S4Sc3 (C2/m) by r²SCAN -> elastic constant C46 -5.9 GPa
GdIrRuSi2 (I-4m2), Gd-155 Moessbauer spectrometry by r²SCAN -> Gd IS (vs. SmPd3 source) 0.50 mm/s, Gd quadrupole coupling constant -5.92 mm/s, principal EFG component V_zz at the Gd site -13.5 ×10²¹ V/m², electric field gradient asymmetry η at the gadolinium nucleus 0.00
AlInO3 (P63/mmc), conduction-band electrons by HSE06 + spin-orbit coupling -> Seebeck coefficient α for a doping density of 1e+18/cm³ at room temperature -338 μV/K, Seebeck coefficient α for a doping density of 1e+19/cm³ at room temperature -155 μV/K, Seebeck coefficient α for a doping density of 1e+20/cm³ at room temperature -43 μV/K
F7Na2NiV (Imma) by r²SCAN+U -> average Na Bader charge 0.92 e, average Ni Bader charge 1.50 e, average V Bader charge 2.13 e, average F Bader charge -0.78 e
GeTa2 (Pnma), P as a dilute alloying solute by r²SCAN (remark: it replaces Ge) -> solution energy E_sol at solute saturation 0.38 eV, relaxation volume ΔV_rel -3.7 Å³ per solute atom
GeMnPd (P-62m) by r²SCAN -> theoretical energy gap 0.00 eV
LaSc3O5 (Cmcm), (130) surface by r²SCAN -> work function φ 2.46 eV
BaIn2P2 (P21/m) by r²SCAN+rVV10 -> G-modulus 30 GPa, Young's modulus E 73.2 GPa
O13P3Sb3 (P21/m) by r²SCAN -> energy separation between the two highest valence bands 0.78 eV
CuInAl3GaS8 (R3m) by GGA-PBEsol -> E_f -0.89 eV/atom
CdBeSe2 (I-42d) by r²SCAN -> maximum phonon wavenumber 503 1/cm, ω_LO,max at Γ 503 1/cm, average phonon frequency 214 1/cm, first-moment Debye temperature 411 K, largest gap in the vibrational density of states (VDOS) 199 1/cm, zero-point energy correction 39.8 meV/atom
AgIn2Zr5 (Cmmm) by r²SCAN -> magnetization M 0.00 Bohr magnetons per atom
brannerite-type MnO6V2 by r²SCAN50 -> theoretical energy gap 5.45 eV [experiment: band gap 1.31 eV (powder, diffuse reflectance)]
B2TaW(1 1 2) surface (C2/m) by r²SCAN (remark: on (112), next to B, Ta and W) -> E_ads(dissociated N2, adjacent fragments, r2SCAN) -2.03 eV
tetragonal KN3 by r²SCAN -> ΔE_hull 0.0 meV/atom, E_coh per atom 4.00 eV/atom, crystallographic density D_x 2.06 g cm⁻³ [experiment: density 2.04 g/cm³ (body-centred tetragonal)]
Br9Cs3W2 (P63/mmc) by HSEsol -> magnetization M 0.00 Bohr magnetons per atom
Cm2S3 (Pnma) by r²SCAN -> electron effective mass for density of states calculations 0.48 m₀, CB effective density of states at room temperature 8.3e+18 cm⁻³, energy separation to the next conduction band of the same spin 0.91 eV, m_h* 0.95 m₀, hole DOS mass m_dh 1.0 m₀, effective density of states at the valence band edge at room temperature 2.5e+19 cm⁻³
Cs3PaS6Y2 (C2/m) by r²SCAN+rVV10 -> Fermi-level DOS including spin-orbit effects 0.46 per eV per atom
cubic perovskite AlNdO3 (Pm-3m) by r²SCAN -> ω_LO,max 786 1/cm
HfSTe (Aem2), shear strain of +4.5% between the [001] and [010] directions by v2-sregTM -> D(E) averaged from about 0.2 eV below to about 0.2 eV above E_F 0.198 states/eV per atom
AuCaGePd (P4/nmm) by r²SCAN -> crystallographic density D_x 8.59 g cm⁻³
La2OSe2 (Cmc21) by r²SCAN+rVV10 -> E_f -2.85 eV/atom
FeSiZr (Pnma) by r²SCAN -> plasma energy 1.57 eV, Fermi-surface rms average of v_F 2.53 ×10⁵ m/s, λ × ρ_0 54.6 ×10⁻¹⁶ Ω m², lowest plasma frequency ω_p 1.46 eV, plasma frequency along the direction where it is highest 1.70 eV, ρλ product along the best axis 48.0 ×10⁻¹⁶ Ω m²
Cl6LiNaW (P-31c) by r²SCAN+U shifted to the HSE06 gap -> n(0) 1.92, optical permittivity ε_opt 3.68, real part of the complex refractive index at 589 nm 2.01, Δn(λ → ∞) 0.021, Δn at 589 nm 0.029, E_onset (direct absorption, α = 1/μm) 1.58 eV